First-principles data

crystal & space group & system & measured & functional & remark & V/N [Å³ per atom] \\
\hline
TaNbCo4Mo2 & P-4m2 & +0.5% biaxial strain in the (001) plane & - & GGA-PBEsol & - & 13.1 \\
MnZn & P4/mmm, #123 & parallel spin alignment & MnZn (Pm-3m): volume 14.47 Å³/atom (diffraction) & r²SCAN & doubtful & 14.3 \\